VOCl (Pmmn): theory against experiment

Formation energy: calculated: optB88-vdW -2.059 eV/atom; SCAN -2.269 eV/atom; DFT (r2SCAN) -2.219 eV/atom; DFT-LDA -2.063 eV/atom; PBE+D3(BJ) -1.819 eV/atom; hybrid DFT (HSE06) -2.344 eV/atom; r²SCAN+D3 -2.22 eV/atom; vdW-DF3-opt2 -1.995 eV/atom; DFT (PBE) -1.812 eV/atom; r²SCAN+U+rVV10 -2.098 eV/atom; r²SCAN+U -2.098 eV/atom; DFT (PBEsol) -1.871 eV/atom; BEEF-vdW -1.888 eV/atom; optB86b-vdW -1.977 eV/atom | lab: -607 kJ/mol, or -2.097 eV/atom (formation enthalpy, 298.15 K); -607 kJ/mol, or -2.1 eV/atom (formation enthalpy, 298 K); -149 kcal/mol, or -2.15 eV/atom (formation enthalpy)
Band gap: calculated: PBE0 3.83 eV; hybrid DFT (HSE06) 3.03 eV; DFT (PBE) 0.00 eV; LDA (VWN) 0.00 eV; optB86b-vdW 0.00 eV; CAM-B3LYP, on the r²SCAN+U+rVV10 structure 6.54 eV; DFT (PBEsol) 0.00 eV; G₀W₀@r²SCAN+U, on the r²SCAN+U+rVV10 structure 2.54 eV; mTASK, on the r²SCAN+U+rVV10 structure 1.60 eV; DFT (r2SCAN) 0.90 eV; HSE06+D3(BJ) 2.40 eV; DFT-LDA 0.00 eV; r²SCAN+D4 0.88 eV; G₀W₀@HSE06 with spin-orbit coupling, on the r²SCAN+U+rVV10 structure 3.57 eV | lab: 2.0 eV; 2.1 eV
Néel temperature: calculated: r²SCAN+U+rVV10 33 K | lab: 80.5 K (orthorhombic); 79 K (roughly, by magnetic susceptibility and specific heat, on a single crystal); 80 K
Density: calculated: PBE+D3(BJ) 3.514 g/cm³; r²SCAN+D3(BJ) 3.477 g/cm³; r²SCAN+U+rVV10 3.46 g/cm³; DFT (PBE) 3.02 g/cm³; r²SCAN+U 3.31 g/cm³; DFT (r2SCAN) 3.34 g/cm³; rev-vdW-DF2 3.502 g/cm³; r²SCAN+rVV10 3.49 g/cm³ | lab: 3.45 g/cm³ (X-ray density)
Volume: calculated: r²SCAN0 17 Å³/atom; r²SCAN+U 17.14 Å³/atom; vdW-DF3-opt2 15.3 Å³/atom; hybrid DFT (HSE06) 18.54 Å³/atom; BEEF-vdW 17.55 Å³/atom; r²SCAN+D3(BJ) 16.3 Å³/atom; revPBE+D3 15.76 Å³/atom; DFT (PBE) 18.62 Å³/atom; SCAN 16.68 Å³/atom; DFT (r2SCAN) 16.99 Å³/atom; DFT-LDA 15.12 Å³/atom; PBE0 18.47 Å³/atom; rev-vdW-DF2 16.18 Å³/atom; DFT (PBEsol) 16.08 Å³/atom | lab: 16.44 Å³/atom (diffraction)